Sc
Electron affinity: 0.18 eV

Ti
Electron affinity: 0.076 eV

V
Electron affinity: 0.53 eV

Cr
Electron affinity: 0.68 eV

Mn
Electron affinity: no stable anion

Fe
Electron affinity: 0.15 eV